Formula, Space group, System, Functional, Remark, Result, lab value
Yb₂ZnSe₄, "Fd3̄m, no. 227", -, r2SCAN, -, mass per unit volume 6.61 g cm⁻³; decomposition energy (negative if stable) 97 meV per atom; atomisation energy per atom 3.76 eV per atom, -
Sc₄PdCuGa₂, "R3̄m, no. 166", -, r2SCAN, -, "ħω_p (intraband, unscreened) 3.56 eV; minimum unscreened ħω_p over polarizations 3.46 eV; lowest plasmon frequency 13.75 eV; α_s (opaque sample) 49 %; daylight transmission at 10 nm thickness 36 %; width of the hyperbolic region 0.00 eV", -
Ti₅NbCo₄, "P4/mmm, no. 123", -, r2SCAN, -, reflectivity (450 nm) 54 %; reflectivity (550 nm) 50 %; reflectivity (633 nm) 50 %; reflectivity (650 nm) 51 %, -
Al₅O₆(BO₃), "Cmc2₁, no. 36", valence-band holes, r2SCAN+SOC, "The holes are so heavy that they may hop rather than move in bands, which the calculation assumes", Seebeck coefficient α for a doping density of 1e+18/cm³ at 300 K 767 μV K⁻¹; Seebeck coefficient α for a doping density of 1e+19/cm³ at 300 K 568 μV K⁻¹; Seebeck coefficient α for a doping density of 1e+20/cm³ at 300 K 369 μV K⁻¹; Seebeck coefficient α for a doping density of 1e+21/cm³ at 300 K 167 μV K⁻¹, -
BaFeF4, Cmc21, -, r2SCAN+rVV10, -, a-axis lattice constant 4.300 angstrom; cell length b 14.683 angstrom; unit cell dimension c 5.621 angstrom, a = 4.24 Å (on the paper's own axes)
MgTa₂O₆, "P4₂/mnm, no. 136", "Cr_Mg defect, growth conditions giving the lowest defect formation energy", r2SCAN with HSE06 band edges, -, energy of defect formation with the Fermi level at the gap centre -1.47 eV, -
MgAg12Al6, R-3, -, r2SCAN, -, width of the hyperbolic region 0.00 eV; average interband ε₂ between 800 and 2500 nm 56, -
Zn₂(O₂)F₄, "C2/m, no. 12", -, r2SCAN+rVV10, -, hole effective mass along the a axis 4.2 mₑ; effective mass of holes in the b direction 12 mₑ, -
orthorhombic BeSiN2, Pna21, "interstitial Be, in the growth that favours it most", r2SCAN with HSE06 band edges, further charges may be stable, energy of defect formation with the Fermi level at the gap centre 4.05 eV, -
Ba(110)/X2 oxyorthosilicate-type Y₂SiO₅(001) stack, -, -, r2SCAN+rVV10, this method failed its lab check, "separation work 0.94 J/m²; effective work of adhesion min(W_sep, 2γ_metal) 0.80 J/m²; contact angle 0 degrees", -
Mn2P4O13, C2221, -, r2SCAN+U, -, energy above the convex hull 40 meV per atom; mass per unit volume 3.27 g cm⁻³, -
wurtzite ZnS, "P6₃mc, no. 186", -, r2SCAN, -, elastic constant C33 152 GPa; elastic constant C44 29.6 GPa; elastic constant C66 34.5 GPa, "C33 138 GPa (single crystal, ultrasonic), C44 29 GPa (single crystal, ultrasonic), C66 32.4 GPa"
Ca₃GaO, "Pm3̄m, no. 221", -, r2SCAN, -, modulus of elasticity in shear 43 GPa; tensile modulus 103 GPa, -
Sc6SnAs3P2, C2/m, -, r2SCAN, -, Bader partial charge averaged over Sc sites 1.65 e; Bader partial charge averaged over Sn sites -1.31 e; Bader partial charge averaged over As sites -1.67 e; Bader partial charge averaged over P sites -1.78 e, -
RuAl₂(101) on a CaBr₂(100) substrate, -, -, r2SCAN+rVV10, -, ideal work of separation (W_sep) 0.37 J/m²; minimum distance across the interface d_min 2.55 angstrom; interfacial dipole energy -0.69 eV, -
Ba2Mn3As2O2, I4/mmm, "(100) surface, 5.9 Å film", r2SCAN, not the ground state, surface energy 1.1 J/m², -